Computed values

| compound | symmetry | system | theory | result | measured |
|---|---|---|---|---|---|
| tetragonal Fe3Co | P4/mmm, No. 123 | transition: Curie | PBE force theorem, mean field | mean-field Curie temperature by the force theorem 2160 K | - |
| PdAgGe | P-62m | - | PBEsol | density 9.94 g/cm³; states at Fermi level 0.36 per eV per atom | - |
| orthorhombic CaSn | Cmcm, No. 63 | - | TPSS | density of states within about 0.2 eV of the Fermi level 0.525 states/eV per atom | - |
| rhombohedral cadmium chloride (CdCl2) | R-3m, No. 166 | 2D form, 1 layer | PET-OMAD-S+D3(BJ) (machine-learned potential) | cleavage energy 0.3 J/m² | - |
| orthorhombic TmScPt | Pnma, No. 62 | - | r²SCAN | density 10.38 g/cm³; energy above competing phases -20 meV/atom; states at Fermi level 0.92 per eV per atom | - |
| L10 PtZn | P4/mmm | at 2.5 GPa | r²SCAN | volume 14 Å³ per atom | PtZn (P4/mmm) at ambient pressure: volume 14.40 Å³/atom (diffraction) |
| hexagonal Ta3ReS6 | P6_322, No. 182 | - | r²SCAN | density 8.79 g/cm³; energy above competing phases 223 meV/atom; cohesive energy 5.80 eV/atom; states at Fermi level 0.31 per eV per atom | - |
| orthorhombic VO2(ClO2) | Cmc2_1, No. 36 | - | r²SCAN+rVV10 | density 3.06 g/cm³; energy above competing phases 237 meV/atom; cohesive energy 4.21 eV/atom | - |
| orthorhombic Cs2CaSnO4 | Pca2_1, No. 29 | - | r²SCAN | volume 22 Å³ per atom | - |
| TlSmS2 | R-3m | - | r²SCAN+rVV10 | density 6.46 g/cm³; energy above competing phases -19 meV/atom | - |
| YRh2Ge2 | I4/mmm | - | r²SCAN | volume 17 Å³ per atom | volume 17.18 Å³/atom (diffraction) |
| orthorhombic La3LuSe6 | Pnnm, No. 58 | - | r²SCAN | electronic permittivity 7.84 | - |
| tetragonal Ba3In2O5Cl2 | I4/mmm, No. 139 | - | r²SCANh | volume 19 Å³ per atom | volume 18.64 Å³/atom (diffraction) |
| hexagonal Ag3Rh | P-6m2, No. 187 | on the lattice of Ru3Rh | PET-OMat-S (machine-learned potential) | lowest optical phonon at the zone centre (negative if imaginary) 86.67 cm⁻¹ | - |
| tetragonal ZrCO4 | I4_1/amd, No. 141 | - | r²SCAN | hole mass (harmonic mean over directions) 2.199 m_e | - |
| monoclinic Na2B2O5 | C2, No. 5 | - | r²SCAN+rVV10 | formation energy -2.1 eV per atom | - |